[HSE06 hybrid DFT] orthorhombic CaNi2O3(O2) [Pmmn, No. 59]: max. abs. magnetic moment per Ni atom (within atomic spheres) = 0.86 μB
[HSE06 hybrid DFT] orthorhombic NbVO4 [Cmm2, No. 35]: max. abs. magnetic moment per V atom (within atomic spheres) = 1.53 μB
[HSE06 hybrid DFT] rhombohedral K4IO6 [R-3c, No. 167]: max. abs. magnetic moment per O atom (within atomic spheres) = 0.16 μB
[HSE06 hybrid DFT] monoclinic KZnTiSe3 [P2_1/m, No. 11]: max. abs. magnetic moment per Ti atom (within atomic spheres) = 0.84 μB
[HSE06 hybrid DFT] triclinic cupric tungstate: max. abs. magnetic moment per Cu atom (within atomic spheres) = 0.77 μB; vs experiment: ordered moment = 0.67 μB (for Cu)
[HSE06 hybrid DFT] trigonal NaAgInBr6 [P312, No. 149]: max. abs. magnetic moment per Ag atom (within atomic spheres) = 0.27 μB, max. abs. magnetic moment per Br atom (within atomic spheres) = 0.10 μB
[HSE06 hybrid DFT] trigonal Cs2PbMnBr6 [P-3m1, No. 164]: max. abs. magnetic moment per Mn atom (within atomic spheres) = 4.57 μB
[HSE06 hybrid DFT] monoclinic SrLa(BO3)2 [C2/c, No. 15]: max. abs. magnetic moment per O atom (within atomic spheres) = 0.17 μB